CdSO4·H2O (space group P21/c, monoclinic) was studied in r2SCAN with HSE06 band edges (remark: only lower bounds), where its n-type doping limit (E_CBM − E_F) equals 1.44 eV.

Within r2SCAN, the orthorhombic perovskite SrRhO3(001) surface is found to have a vacuum work function of 5.1 eV.

Within r2SCAN+rVV10, BaSrZn (space group P4/nmm) is found to have a mean atoms-in-molecules (AIM) basin volume for Ba of 41.4 Å³, a mean atoms-in-molecules (AIM) basin volume for Sr of 30.7 Å³ and a mean atoms-in-molecules (AIM) basin volume for Zn of 46.0 Å³.

In the lab, YbPb (P4/mmm) shows a formation enthalpy of -116.9 kJ/mol (298 K, Knudsen effusion mass spectrometry). Within r2SCAN, YbPb (space group P4/mmm, tetragonal) is found to have a heat of formation of -0.6 eV atom⁻¹.

Within r2SCAN, Heusler Co2MnGa (space group Fm-3m) is found to have an rms electron velocity at the Fermi level of 2.79 10⁵ m/s, an intraband plasma frequency for a-axis polarisation of 3.18 eV, an intraband plasma frequency for b-axis polarisation of 3.18 eV and a c-axis plasma frequency of 3.18 eV.

Within r2SCAN, YSnSi (space group Cmcm, orthorhombic) is found to have an Y 4d partial density of states at the Fermi level per eV per Y atom of 0.52, a Sn 5s partial density of states at the Fermi level per eV per Sn atom of 0.034, a Sn 5p partial density of states at the Fermi level per eV per Sn atom of 0.36 and a Si 3p partial density of states at the Fermi level per eV per Si atom of 0.22.

Within mBEEF, Ti3SiC4 (space group P-6m2, hexagonal) is found to have a D(E) averaged from about 0.2 eV below to about 0.2 eV above E_F of 0.155 states/eV per atom.

L12 TiPd3 (space group Pm-3m) was studied in r2SCAN (remark: metallic, and in good metals electrons carry most of the heat), where its electronic thermal conductivity from the Wiedemann–Franz law at room temperature equals 57 W/m·K, its Pugh's ductility index (B/G) equals 2.14, its longitudinal speed of sound equals 5.59 km/s, its sound velocity v_T (shear mode) equals 3.00 km/s, its average speed of sound equals 3.35 km/s, its characteristic Debye temperature Θ equals 407 K and its theoretical minimum κ_L equals 1.1 W/m·K.

When Ba3SiO (orthorhombic inverse perovskite, Pnma) is measured, the band gap is 0.62 eV (ceramic, 300 K, diffuse reflectance). Within HSE06, Ba3SiO (space group P63/m, hexagonal) is found to have a computed energy band gap of 1.1 eV.

LaScCu10 (space group Pmmm, orthorhombic) was studied in r2SCAN, where its smallest copper–copper separation d_min equals 2.43 Å, its closest Sc–Cu contact distance equals 2.75 Å and its closest La–Cu contact distance equals 2.95 Å.

Within r2SCAN+rVV10, LaMg3Sb3 (space group R-3, rhombohedral) is found to have a Pugh's ductility index (B/G) of 1.61, a longitudinal speed of sound of 4.21 km/s, a sound velocity v_T (shear mode) of 2.45 km/s, an average speed of sound of 2.72 km/s, a characteristic Debye temperature Θ of 258 K and a theoretical minimum κ_L of 0.52 W/m·K.

Within r2SCAN, Sr2AlSn (space group P21/m) is found to have a density of electronic states at ε_F of 0.48 per eV per atom.

Within r2SCAN, Ag2Li2SrP2 (space group R-3m, rhombohedral) (same cell size and shape as Na2Li2SrP2) is found to have a nearest-neighbor distance averaged over all atoms of 2.742 Å and an Ag-site bond length averaged over the 11 nearest neighbours of 2.913 Å.

Within N12, a neutral Cu interstitial defect in Mg2Zn3S4Te (space group Cm, monoclinic) (30-atom simulation cell, with respect to the elemental phases) (remark: doubtful: it includes the strain energy of another functional's geometry) is found to have a defect formation enthalpy ΔH_f of 1.5 eV.

RbAgHgSe2 (space group I-4m2, tetragonal) was studied in mBEEF, where its effective mass of electrons equals 0.15 m₀.

Within r2SCAN, In11Sn (space group P6/mmm, hexagonal) is found to have an In 5s partial density of states at the Fermi level per eV per In atom of 0.12, an In 5p partial density of states at the Fermi level per eV per In atom of 0.31, a Sn 5s partial density of states at the Fermi level per eV per Sn atom of 0.094 and a Sn 5p partial density of states at the Fermi level per eV per Sn atom of 0.54.

KClF2 (space group P63/mmc, hexagonal) was studied in HSE06, where its heat of formation equals -1.7 eV atom⁻¹.

Within r2SCAN+rVV10, NiMn2Te6 (space group P-31m) is found to have a magnetic moment of 0.7 Bohr magnetons per atom.

Within r2SCAN+U+rVV10, Co2InBr8 (space group C2/m, monoclinic) is found to have a ΔE_hull of 117 meV atom⁻¹ and a density ρ of 4.46 g/cm3.

Within r2SCAN with HSE06 band edges, C on O's site in cristobalite-type BPO4 (space group I-4) is found to have an emission linewidth at room temperature for hole capture by the -1 charge state of 0.88 eV.

Substitutional Co on the Ga site in IGZO (ZnInGaO4) (space group R3m, rhombohedral) was studied in the study of a defect (r2SCAN, along one configuration coordinate), where its FWHM of the defect emission band at room temperature equals 0.63 eV and its HR factor of the defect equals 21.8.

Within r2SCAN, YPd4CuAl2 (space group R-3m, rhombohedral) is found to have a closest Pd–Cu contact distance of 2.48 Å, a closest Pd–Al contact distance of 2.59 Å and a closest Y–Pd contact distance of 2.95 Å.

SrLa2Ag (space group P4mm) was studied in PBEsol, where its softest optical mode frequency at q = 0 (negative if unstable) equals 50.71 cm⁻¹.

Within r2SCAN+rVV10, a-GaInSnOx (Ga:In:Sn = 36:33:31) (remark: a learned potential made the glass) is found to have a phonon heat capacity C_v(500 K) in the harmonic approximation of 0.469 J g⁻¹ K⁻¹ and a phonon heat capacity C_v(600 K) in the harmonic approximation of 0.484 J g⁻¹ K⁻¹.

Ba2Rh2Sn2N (space group C2/m, monoclinic) was studied in r2SCAN, where its electric field gradient (EFG) V_zz at barium nuclei equals 5.45 ×10²¹ V/m², its quadrupole asymmetry parameter for barium equals 0.87, its magnitude of the Ba quadrupole coupling constant equals 31.1 MHz, its highest-frequency Ba NQR line equals 17.4 MHz, its electric field gradient (EFG) V_zz at rhodium nuclei equals 1.56 ×10²¹ V/m² and its quadrupole asymmetry parameter for rhodium equals 0.55.

The (10-11) surface of PbZnH6F12 (space group R-3) was studied in r2SCAN+rVV10 (remark: a learned potential puts a cut that couldn't be used 0.23 J/m² lower), where its surface semilocal ionization energy equals 9.69 eV and its surface electron affinity (semilocal DFT) equals 5.76 eV.

YAuOSe (space group P21, monoclinic) was studied in r2SCAN, where its average Bader charge of Y equals 2.15 e, its average Bader charge of Au equals -0.09 e, its average Bader charge of O equals -1.44 e and its average Bader charge of Se equals -0.63 e.

PbNiCr2O8 (space group P-3m1, trigonal) was studied in r2SCAN+U, where its ΔE_hull equals 35 meV atom⁻¹, its density ρ equals 4.81 g/cm3 and its formation energy per atom including spin-orbit coupling equals -1.562 eV atom⁻¹.

Within r2SCAN, HfWSi (space group Pnma, orthorhombic) is found to have a B_0 of 211 GPa.

Al on Si's site next to Al on Si's site in 3C-SiC (space group F-43m) was studied in r2SCAN, where its minimum energy found with respect to the nearest pair for charge -2 and defect–defect distance 4.36 Å equals -0.17 eV.

Within r2SCAN, La3Pd2Pt (space group Cmmm, orthorhombic) is found to have a maximum ρλ over the transport axes of 13.1 ×10⁻¹⁶ Ω m².

Within r2SCAN, TiVN2 (space group I41/amd, tetragonal) is found to have a heat of formation of -1.6 eV atom⁻¹.